First-principles data

Within r2SCAN+SOC, HfCo2Ir in P4/mmm is found to have a MAE/V of 4.07 MJ/m³ and a magnetocrystalline anisotropy (MCA) of 0.71 meV per magnetic atom.

Within r2SCAN meta-GGA, ordered Rb0.25K0.75H in I4/mmm, no. 139 is found to have a V_zz(Rb) of 1.60 ×10²¹ V/m², a Rb quadrupolar asymmetry parameter η_Q of 0.00, a magnitude of C_Q(Rb) of 5.15 MHz and a position of the highest-frequency peak in the rubidium NQR spectrum of 2.58 MHz.

Hf5Ge2Sb2 in Cmce, no. 64 was studied in r2SCAN meta-GGA, where its Hf 5d partial density of states at the Fermi level per eV per Hf atom equals 0.55, its Ge 4s partial density of states at the Fermi level per eV per Ge atom equals 0.012, its Ge 4p partial density of states at the Fermi level per eV per Ge atom equals 0.096, its Sb 5s partial density of states at the Fermi level per eV per Sb atom equals 0.009 and its Sb 5p partial density of states at the Fermi level per eV per Sb atom equals 0.080.

LaPdZn in P6_3/mmc, no. 194 was studied in r2SCAN meta-GGA, where its modulus of rigidity equals 11.4 GPa, its modulus of elasticity equals 32.5 GPa, its Poisson's ratio ν equals 0.43, its density equals 7.64 g/cm3, its bulk modulus equals 71.5 GPa and its Ranganathan–Ostoja-Starzewski anisotropy index equals 3.9.

Ra2MnGe2O7 in P-42_1m, no. 113 was studied in r2SCAN+U, where its magnitude of the Mn spin magnetic moment with spin-orbit coupling equals 4.09 μB.

Within r2SCAN meta-GGA, YPtZn2Al in Imm2, no. 44 is found to have a modulus of rigidity of 31.5 GPa, a modulus of elasticity of 85.6 GPa, a Poisson's ratio ν of 0.36, a density of 8.08 g/cm3, a bulk modulus of 101 GPa and a Ranganathan–Ostoja-Starzewski anisotropy index of 1.4.

MgGa2Al2 in I4/mmm, no. 139 was studied in r2SCAN meta-GGA, where its resistivity–mean free path product along the worst axis equals 21.1 ×10⁻¹⁶ Ω m².

C16H20N2 in P2_1/c, no. 14 was studied in r2SCAN+rVV10, where its VB1–VB2 splitting equals 0.00 eV.

SnF3 in Fm-3m, no. 225 was studied in r2SCAN meta-GGA, where its bulk/shear modulus ratio equals 3.54, its compressional wave velocity equals 4.61 km s⁻¹, its shear sound velocity equals 2.09 km s⁻¹, its mean sound speed equals 2.36 km s⁻¹, its characteristic Debye temperature Θ equals 256 K and its minimum lattice thermal conductivity equals 0.65 W m-1 K-1.

Within r2SCAN meta-GGA, Sc2IrGa in P4/mmm, no. 123 is found to have an optical dielectric constant (real part, 633 nm) of -1.9 and an optical dielectric constant (imaginary part, 633 nm) of 21.

Within r2SCAN meta-GGA, Sc6SnP2S3 in C2/m, no. 12 is found to have an electronic density of states at the Fermi level N(E_F) of 0.34 per eV per atom.

Within HSE06 hybrid DFT, As4TeO13 in Imma, no. 74 is found to have a computed min. direct gap of 2.89 eV and a computed SOC-corrected band gap of 2.58 eV.

Within r2SCAN+rVV10, Tl2BeSnTe4 in I-42m, no. 121 is found to have an effective mass of electrons of 0.33 m_e.

Within r2SCAN+rVV10, C3H6BiN9O in P2_1/c, no. 14 is found to have a hole effective mass along the b axis of 2.4 m_e, a hole mass 3° off the ab-plane normal of 3.5 m_e and an effective hole mass along a direction 3° from the a axis of 34 m_e.

Within HSE06 hybrid DFT, the (110) surface of MgCdGe2P4 in I-4, no. 82 (outermost layer P, subsurface MgGe, from the bulk band edges) is found to have an E_vac − E_VBM of 5.6 eV.

Within r2SCAN meta-GGA, MoN2 in P-6m2 (at 300 K) is found to have a percentage ratio of third-order to harmonic forces under classical thermal sampling of 10, a 4ph percentage of the scattering rate of heat-carrying modes of 1 and a coherences' conductivity κ_C as a percentage of total lattice thermal conductivity of 0.00.

Sc2IrAl in P4/mmm, no. 123 was studied in r2SCAN meta-GGA, where its average imaginary part of the interband relative permittivity (800–2500 nm) equals 15.

Within r2SCAN meta-GGA, YZn2Sn2 in Cmcm, no. 63 is found to have an average net Bader charge per Y atom of 1.53 e, an average net Bader charge per Zn atom of -0.13 e and an average net Bader charge per Sn atom of -0.63 e.

NaCeBe2H8 in R-3, no. 148 was studied in r2SCAN meta-GGA, where its energy separation to the next valence band of the same spin equals 2.19 eV and its absolute VBM↑–VBM↓ separation equals 2.17 eV.

ikunolite (Bi4S3) in R-3m, no. 166 was studied in r2SCAN meta-GGA, where its volume equals 30 Å³ per atom. When it is measured, the volume is 27.83 Å³/atom (diffraction).

GaCrNbO6 in P4_2nm, no. 102 was studied in r2SCAN+U, where its energy above the convex hull equals 67 meV per atom and its density equals 5.52 g/cm3.

CaYCu2 in P4/mmm, no. 123 was studied in r2SCAN meta-GGA, where its ε_2^inter(3 eV) equals 7.5 and its ε_2^inter(5 eV) equals 5.1.

Within r2SCAN meta-GGA, Sc8AsP3Se4 in R-3m, no. 166 is found to have a R(450 nm) of 32 %, a R(550 nm) of 28 %, a R(633 nm) of 26 % and a R(650 nm) of 25 %.

Within r2SCAN meta-GGA, Sr5Co in Pnma, no. 62 is found to have a net magnetic moment μ of 0.0 μB per atom.